First-principles data

Crystal & Space group & Case & Functional & Volume [Å³ per atom] & lab value \\
\hline
Cs$_{2}$Hg$_{3}$S$_{4}$ & Ibam, no. 72 & - & rVV10 & 30.1 & volume = 29.19 Å³/atom (293 K, diffraction) \\
ZrRuSi & Imm2, no. 44 & - & DFT-r2SCAN & 16.7 & ZrRuSi (P-62m): volume = 15.78 Å³/atom (diffraction) \\
Sr3Fe3SbSi2O14 & P321 & - & r²SCAN+U & 13.5 & - \\
ZrPb & Cmcm, no. 63 & - & HSE12s & 24.5 & - \\
Ca$_{2}$MgO$_{3}$ & Immm, no. 71 & P = 4.5 GPa & PET-MAD-S 1.6 (machine-learned potential) & 11.9 & - \\
ZnGa$_{3}$ON$_{3}$ & P1, no. 1 & - & DFT-r2SCAN & 11.5 & - \\
Rh4AuMg3 & I4/mmm & - & DFT-r2SCAN & 14.9 & - \\
Sc$_{2}$PBi & P6$_{3}$/mmc, no. 194 & P = 1.5 GPa & HISS & 22.1 & - \\
SrPb$_{5}$Te$_{6}$ & C2/m, no. 12 & - & optB88-vdW & 36.8 & - \\
Hg$_{3}$STe$_{2}$ & C2, no. 5 & C2 ordered phase, 48% dissimilar pairs & DFT-r2SCAN & 31.4 & - \\
DyCuGe & P63mc & - & DFT-r2SCAN & 18.7 & - \\
dimorphite (As4S3) & Pnma & - & r²SCAN+rVV10 & 26.5 & volume = 26.08 Å³/atom (diffraction) \\